Calculated properties

ordered InP0.5As0.5 [P3m1, No. 156]
functional: PBEsol+D3
calculated band gap Eg: 0.16 eV

MgY3Al2 [P4/mmm, No. 123]
functional: HISS
calculated band gap Eg: 0.00 eV

C18H26CuN4O8S2 [P-1, No. 2]
functional: r2SCAN+rVV10
calculated band gap Eg: 1.38 eV

BaCuScS3 [Cmcm, No. 63]
functional: HSE06
calculated band gap Eg: 1.77 eV
expt.: band gap = 2.06 eV (powder, diffuse reflection spectroscopy)

Co6Al [R-3, No. 148], at 6 GPa
functional: r2SCAN
calculated band gap Eg: 0.00 eV

BiSbTe3 [P2_1/m, No. 11]
functional: HSE06
calculated band gap Eg: 0.80 eV

YCu4In [F-43m, No. 216]
functional: HSE06
calculated band gap Eg: 0.00 eV

Li2SrCaBr6 [R3, No. 146]
functional: HSE06
calculated band gap Eg: 5.89 eV